Calculated properties

* intermetallic CaMg8Ir4 [I4/mmm]: r²SCAN E_above_hull 36 meV/atom, atomization energy per atom 3.75 eV/atom, density of states at the Fermi level 0.48 per eV per atom, unenhanced Sommerfeld coefficient γ 14.6 mJ/(mol K²), volumetric mass density 7.01 g/cm³, formation energy per atom including spin-orbit coupling -0.345 eV/atom
* Ba4RhO2 (barium rhodium oxide) [Cmcm]: r2SCAN+rVV10 E_above_hull 92 meV/atom, atomization energy per atom 4.52 eV/atom, density of states at the Fermi level 0.41 per eV per atom, unenhanced Sommerfeld coefficient γ 6.79 mJ/(mol K²), volumetric mass density 6.30 g/cm³
* TaV2MoS6 (tantalum vanadium molybdenum sulfide) [R3], 5 GPa: PBEsol+DMFT electronic heat capacity coefficient 57.20 mJ/(mol K²)
* a-La0.54Y0.24Al0.22OxNy (N/(N+O) = 0.48): r2SCAN+rVV10 (remark: a learned potential made the glass) S_vib(300 K) 2.84 k_B per atom, zero-point energy per atom 58.5 meV/atom
* intermetallic Sr5Pt3 [P4/ncc]: r²SCAN E_above_hull 6 meV/atom, atomization energy per atom 4.02 eV/atom, density of states at the Fermi level 0.36 per eV per atom, unenhanced Sommerfeld coefficient γ 6.80 mJ/(mol K²), volumetric mass density 7.00 g/cm³, formation energy per atom including spin-orbit coupling -0.714 eV/atom
* SbOF3 [P212121]: r²SCAN isochoric molar heat capacity at 50 K 20.0 J/(mol K), isochoric molar heat capacity at 100 K 48.0 J/(mol K), isochoric molar heat capacity at 200 K 81.5 J/(mol K), isochoric molar heat capacity at 298 K 98.0 J/(mol K), isochoric molar heat capacity at 600 K 116.0 J/(mol K), isochoric molar heat capacity at 1000 K 121.5 J/(mol K)
* La3MnAlS7 [P63]: r²SCAN isochoric molar heat capacity at 50 K 74 J/(mol K), isochoric molar heat capacity at 100 K 169 J/(mol K), isochoric molar heat capacity at 200 K 248 J/(mol K), isochoric molar heat capacity at 298 K 274 J/(mol K), isochoric molar heat capacity at 600 K 293 J/(mol K), isochoric molar heat capacity at 1000 K 296 J/(mol K)
* a-Si0.83Ca0.17OxNy (N/(N+O) = 0.05): r2SCAN+rVV10 (remark: a learned potential made the glass) S_vib(300 K) 1.79 k_B per atom, zero-point energy per atom 99.2 meV/atom
* intermetallic CaTiVIr2 [I-4m2]: r²SCAN E_above_hull 39 meV/atom, atomization energy per atom 5.78 eV/atom, density of states at the Fermi level 0.71 per eV per atom, unenhanced Sommerfeld coefficient γ 8.40 mJ/(mol K²), volumetric mass density 9.30 g/cm³, formation energy per atom including spin-orbit coupling -0.645 eV/atom
* intermetallic LaGa2Bi [P4/mmm]: r2SCAN+rVV10 E_above_hull 152 meV/atom, atomization energy per atom 3.75 eV/atom, density of states at the Fermi level 0.31 per eV per atom, unenhanced Sommerfeld coefficient γ 2.88 mJ/(mol K²), volumetric mass density 8.15 g/cm³, formation energy per atom including spin-orbit coupling -0.535 eV/atom
* Ag2Au5Zn5 [C2/m]: r²SCAN E_above_hull 40 meV/atom, atomization energy per atom 2.68 eV/atom, density of states at the Fermi level 0.26 per eV per atom, unenhanced Sommerfeld coefficient γ 7.4 mJ/(mol K²), volumetric mass density 13.12 g/cm³, formation energy per atom including spin-orbit coupling -0.167 eV/atom
* Ca3Ni2Ge4 (calcium nickel germanide) [C2/m]: r²SCAN E_above_hull 48 meV/atom, atomization energy per atom 4.05 eV/atom, density of states at the Fermi level 0.39 per eV per atom, unenhanced Sommerfeld coefficient γ 8.37 mJ/(mol K²), volumetric mass density 4.68 g/cm³
* intermetallic Sc4Co2Ru [R-3m]: r²SCAN E_above_hull 169 meV/atom, atomization energy per atom 4.77 eV/atom, density of states at the Fermi level 0.78 per eV per atom, unenhanced Sommerfeld coefficient γ 12.88 mJ/(mol K²), volumetric mass density 5.42 g/cm³
* intermetallic Ta4W5Mo4 [C2/m]: r²SCAN E_above_hull 50 meV/atom, atomization energy per atom 7.35 eV/atom, density of states at the Fermi level 0.42 per eV per atom, unenhanced Sommerfeld coefficient γ 13.0 mJ/(mol K²), volumetric mass density 15.83 g/cm³, formation energy per atom including spin-orbit coupling -0.100 eV/atom
* Sr2ScZrO6 (strontium scandium zirconium oxide) [C2/m]: r²SCAN E_above_hull 87 meV/atom, atomization energy per atom 6.34 eV/atom, density of states at the Fermi level 0.62 per eV per atom, unenhanced Sommerfeld coefficient γ 14.7 mJ/(mol K²), volumetric mass density 4.89 g/cm³
* intermetallic HfRh4In3 [I4/mmm]: ab initio molecular dynamics (r2SCAN, at a learned potential's melting point) melting enthalpy ΔHm from first-principles molecular dynamics 258.4 kJ/mol, ΔV_fus/V_solid 11.7 %, V_solid at the calculated melting point Tm (ab initio MD) 17.67 Å³/atom, DFT-MD liquid density ρL at the computed Tm 9.83 g/cm³, mean atomic D_liq at the calculated Tm (ab initio MD) 1.7 10⁻⁵ cm²/s, AIMD density of states at the Fermi level of the liquid at the calculated melting point 0.63 per eV and atom
* intermetallic CrRh4 [I4/m]: PBEsol+DMFT electronic heat capacity coefficient 33.850 mJ/(mol K²)
* intermetallic Ca2PtGa6 [P-3m1]: r²SCAN E_above_hull 63 meV/atom, atomization energy per atom 3.56 eV/atom, density of states at the Fermi level 0.39 per eV per atom, unenhanced Sommerfeld coefficient γ 8.28 mJ/(mol K²), volumetric mass density 6.78 g/cm³, formation energy per atom including spin-orbit coupling -0.567 eV/atom
* amorphous Ni0.4Pd0.4P0.2 alloy: r²SCAN (remark: a learned potential made the glass) S_vib(300 K) 3.96 k_B per atom, zero-point energy per atom 34.6 meV/atom
* intermetallic NbZn3Ga3 [R-3m]: r²SCAN E_above_hull 0.0 meV/atom, atomization energy per atom 2.97 eV/atom, density of states at the Fermi level 0.20 per eV per atom, unenhanced Sommerfeld coefficient γ 3.29 mJ/(mol K²), volumetric mass density 7.07 g/cm³
* Ba4In6O13 (barium indium oxide) [Iba2]: r2SCAN, harmonic upper-to-lower edge frequency ratio of the lowest phonon band gap (r2SCAN, 1 if no gap) 1, E_ZPE (r2SCAN) 49.4 meV/atom, r²SCAN-calculated S_vib at 298 K 616 J/(mol K)
* TmAgSn [P-62m]: r²SCAN (remark: 4f levels left out) E_above_hull 21 meV/atom, density of states at the Fermi level 0.13 per eV per atom, unenhanced Sommerfeld coefficient γ 0.93 mJ/(mol K²), volumetric mass density 9.61 g/cm³, formation energy per atom including spin-orbit coupling -0.599 eV/atom
* TiRhP (titanium rhodium phosphide) [P-62m]: r²SCAN E_above_hull 55 meV/atom, atomization energy per atom 5.70 eV/atom, density of states at the Fermi level 0.41 per eV per atom, unenhanced Sommerfeld coefficient γ 2.88 mJ/(mol K²), volumetric mass density 7.32 g/cm³
* SrCoC (strontium cobalt carbide) [P2_1/c]: r²SCAN E_above_hull 97 meV/atom, atomization energy per atom 4.71 eV/atom, density of states at the Fermi level 0.13 per eV per atom, unenhanced Sommerfeld coefficient γ 0.93 mJ/(mol K²), volumetric mass density 5.49 g/cm³
* MgRh3Zn4 [P4/mmm]: r²SCAN E_above_hull 6 meV/atom, atomization energy per atom 3.44 eV/atom, density of states at the Fermi level 0.25 per eV per atom, unenhanced Sommerfeld coefficient γ 4.72 mJ/(mol K²), volumetric mass density 8.93 g/cm³
* V2W3C5 [Amm2]: PBEsol+DMFT electronic heat capacity coefficient 16.76 mJ/(mol K²)
* intermetallic YGa2 [P6/mmm], element: Ga: PBEsol, harmonic, at constant volume PBEsol harmonic phonon heat capacity CV at 298 K 71.1 J/(mol K)
* intermetallic Co4RhIr [P4/mmm]: r2SCAN, quasi-harmonic to first order, at constant pressure, with the electrons' part, if any Cp(300 K) from r2SCAN 145.2 J/(mol K)
* Ca2PtScO6 (calcium platinum scandium oxide) [P2_1/c]: r²SCAN isochoric molar heat capacity at 50 K 24 J/(mol K), isochoric molar heat capacity at 100 K 80 J/(mol K), isochoric molar heat capacity at 200 K 159 J/(mol K), isochoric molar heat capacity at 298 K 198 J/(mol K), isochoric molar heat capacity at 600 K 234 J/(mol K), isochoric molar heat capacity at 1000 K 244 J/(mol K)
* VCrFe2 [F-43m], (110) surface, 4.0 Å film: PBEsol+DMFT electronic heat capacity coefficient 53.08 mJ/(mol K²)
* A15 V3Ge, uniaxial [110] strain of -1.2%: PBEsol+DMFT electronic heat capacity coefficient 22.436 mJ/(mol K²); vs experimental value: V3Ge (Pm-3n): Sommerfeld coefficient = 32.32 mJ/(mol K²) (by relaxation calorimetry, on a polycrystal)
* intermetallic Ba3Ag2Zn2 [Immm]: r²SCAN E_above_hull 23 meV/atom, atomization energy per atom 2.34 eV/atom, density of states at the Fermi level 0.82 per eV per atom, unenhanced Sommerfeld coefficient γ 13.51 mJ/(mol K²), volumetric mass density 5.43 g/cm³